1. Ga<sub>3</sub>Au<sub>9</sub>La in C2/m, No. 12: DFT (r2SCAN) density of states at the Fermi level 0.31 per eV per atom
2. FeSc<sub>2</sub>GeSi in C2/m, No. 12: DFT (r2SCAN) Sc 3d PDOS at E<sub>F</sub> (states/eV/Sc atom) 0.46, Fe 3d PDOS at E<sub>F</sub> (states/eV/Fe atom) 0.51, Ge 4s PDOS at E<sub>F</sub> (states/eV/Ge atom) 0.009, Ge 4p PDOS at E<sub>F</sub> (states/eV/Ge atom) 0.093, Si 3p PDOS at E<sub>F</sub> (states/eV/Si atom) 0.098
3. V<sub>2</sub>Gd<sub>5</sub>O<sub>12</sub> in C2, No. 5: r2SCAN+U elastic stiffness C46 8.0 GPa
4. CaLaFeMoO6 in Pc: r2SCAN+U and HSE06 low-frequency dielectric constant 30.8
5. IrPbK<sub>3</sub>O<sub>6</sub> in R-3c, No. 167: r2SCAN shifted to the HSE06 gap n<sub>o</sub>(589 nm) 2.39, n<sub>c</sub>(589 nm) 7.06
6. ordered CaIn<sub>0.5</sub>Ga<sub>0.5</sub> in Fm-3m, No. 225: DFT (r2SCAN) average Bader volume of Ca 15.2 Å^3, average Bader volume of In 39.7 Å^3, average Bader volume of Ga 35.4 Å^3
7. Ca4NiO6 in R-3c, at 600 K: r2SCAN+U intragranular κ<sub>lat</sub> along the a axis (grain size 100 nm) 2.4 W/mK, b-axis lattice thermal conductivity of a single 100 nm grain 2.4 W/mK, lattice thermal conductivity along the c axis within a single 100 nm grain 3.1 W/mK
8. R-3m SrCN<sub>2</sub>(01-12)/Fm-3m NaI(110) interface: r2SCAN+rVV10 with HSE06 band edges valence-band offset (SrCN<sub>2</sub> minus NaI) 0.221 eV, conduction-band offset (SrCN<sub>2</sub> minus NaI) 0.160 eV
9. Li3CoCr3O8 in R-3m: r2SCAN+U ab-plane effective electron mass 1.8 m_e, electron effective mass along c 2.5 m_e
10. ZrTaCu2Ge4 (zirconium tantalum copper germanide) in P4mm: DFT (r2SCAN) 4d-projected electron count per Zr site in the occupied bands 3.3, centroid of the occupied Zr 4d PDOS (E<sub>F</sub> = 0) -2.51 eV, 5d-projected electron count per Ta site in the occupied bands 4.2, centroid of the occupied Ta 5d PDOS (E<sub>F</sub> = 0) -2.88 eV, 3d-projected electron count per Cu site in the occupied bands 9.7, centroid of the occupied Cu 3d PDOS (E<sub>F</sub> = 0) -3.64 eV
11. Li<sub>2</sub>PO<sub>2</sub>N in Cmc2<sub>1</sub>, No. 36, temperature: 300 K: DFT (r2SCAN) 50% thermal conductivity accumulation frequency 103 cm⁻¹, 90% thermal conductivity accumulation frequency 267 cm⁻¹
12. ZnSiAs0.219P1.781 in I-42d, random alloy: DFT (r2SCAN) ΔH<sub>f</sub> -0.39 eV/atom
13. Zn<sub>4</sub>Au<sub>5</sub>Ag in P4/mmm, No. 123: DFT (r2SCAN) principal component of the electric field gradient at the silver site -0.90 ×10²¹ V/m², EFG asymmetry (Ag) 0.00
14. Mo2O4(SO4) in P21: r2SCAN+U magnetic moment 0.00 Bohr magnetons per atom
15. IrRb<sub>3</sub>F<sub>7</sub> in Cm, No. 8: DFT (r2SCAN) distance between the nearest iridium and fluorine atoms 1.93 Å, distance between the nearest rubidium and fluorine atoms 2.72 Å
16. Ti<sub>2</sub>Ga<sub>2</sub>O<sub>7</sub> in P2<sub>1</sub>/c, No. 14, hole-type charge carriers: HSE06+SOC absolute Seebeck coefficient S(T = 900 K) at doping level N = 1e+18 cm⁻³ 750 μV/K, absolute Seebeck coefficient S(T = 900 K) at doping level N = 1e+19 cm⁻³ 552 μV/K, absolute Seebeck coefficient S(T = 900 K) at doping level N = 1e+20 cm⁻³ 355 μV/K, absolute Seebeck coefficient S(T = 900 K) at doping level N = 1e+21 cm⁻³ 169 μV/K
17. B2 CoFe: DFT (r2SCAN) zero-point lattice expansion ΔV/V 0.47 % of volume, V(300 K) 11.53 Å3/atom, theoretical density at a temperature of 300 K 8.26 g/cc, static bulk modulus B<sub>0</sub> 200 GPa, 0 K bulk modulus 196 GPa, 300 K bulk modulus 193 GPa [experiment: volume = 11.66 Å³/atom (diffraction), density = 8.23 g/cm³ (wairauite, calculated from X-ray cell), bulk modulus = 188 GPa (300 K)]
18. SrMgSi in Pnma, P on Si's site, in the growth that favours it most: r2SCAN with HSE06 band edges energy of formation for net charge +1 with the electron chemical potential at the VBM 0.14 eV, energy of formation for net charge 0 with the electron chemical potential at the VBM 0.48 eV
19. WSeTe/WSi<sub>2</sub>N<sub>4</sub> van der Waals heterostructure: r2SCAN+rVV10 with HSE06 band edges (remark: this method failed a lab check: barrier for holes) valence-band offset (WSi<sub>2</sub>N<sub>4</sub> minus WSeTe) -1.095 eV
20. 4H-silicon carbide, Si antisite on the C site complexed with interstitial O (Si<sub>C</sub>–O<sub>i</sub>): DFT (r2SCAN) (remark: the host may rearrange around Si_C–O_i(+4); Si_C–O_i(+4) may not be converged) metastable charge-state transition level (+4/+3) referenced to the VBM -0.04 eV
21. Sn<sub>2</sub>PtPd<sub>2</sub> in Cmc2<sub>1</sub>, No. 36: DFT (r2SCAN) ΔH<sub>f</sub> -0.48 eV/atom
22. ZrPdPtZn in F-43m: DFT (r2SCAN) density of states at the Fermi level 0.54 per eV per atom
23. Na<sub>2</sub>BaMgP<sub>2</sub>O<sub>8</sub> in P-3, No. 147, temperature: 300 K: DFT (r2SCAN) lattice thermal conductivity 1.9 W/mK, k<sub>L</sub> (no isotope scattering) 2.0 W/mK, lattice thermal conductivity at a crystallite size of 100 nm 1.7 W/mK, thermal diffusivity of the lattice 0.80 mm²/s, constant-volume heat capacity 2.43 MJ/(m³ K), anharmonic phonon linewidth as a percentage of phonon frequency (weighted by heat capacity) 3.7
24. AcCdNaBr<sub>6</sub> in P-31c, No. 163: r2SCAN+rVV10 ΔH<sub>f</sub> -1.72 eV/atom
25. PdNi<sub>4</sub>W in F-43m, No. 216: DFT (r2SCAN) calculated energy band gap 0.00 eV
26. CaLa2MoO6 in P21/c: r2SCAN+U elastic stiffness C44 68.8 GPa, elastic stiffness C55 52.0 GPa, elastic stiffness C66 65.9 GPa, elastic stiffness C15 4.5 GPa, elastic stiffness C25 10.4 GPa, elastic stiffness C35 -9.4 GPa
27. Al<sub>2</sub>GaIr<sub>2</sub>CoTi<sub>3</sub> in Amm2, No. 38: DFT (r2SCAN) elastic stiffness C11 286 GPa, elastic stiffness C12 114 GPa, elastic stiffness C13 110 GPa, elastic stiffness C22 315 GPa, elastic stiffness C23 161 GPa, elastic stiffness C33 308 GPa
28. AgSb<sub>2</sub>S<sub>4</sub> in C2/c, No. 15: DFT (r2SCAN) average volume per atom 24.4 Å3/atom
29. CaOBr<sub>2</sub> in Cm, No. 8: r2SCAN shifted to the HSE06 gap n<sub>∞</sub> 1.90, optical dielectric constant 3.61, 589 nm refractive index 1.96, long-wavelength birefringence 0.495, double refraction for 589 nm light 0.573, Abbe's number 21
30. scandium aluminate perovskite in Pnma, No. 62: DFT (r2SCAN) low-frequency dielectric constant 18.2
31. Ag2AlGaSSe3 in P1: hybrid DFT (HSE06) average volume per atom 24.1 Å3/atom
32. Ba<sub>2</sub>S<sub>3</sub> in P2<sub>1</sub>/c, No. 14: DFT (r2SCAN) ΔH<sub>f</sub> -1.93 eV/atom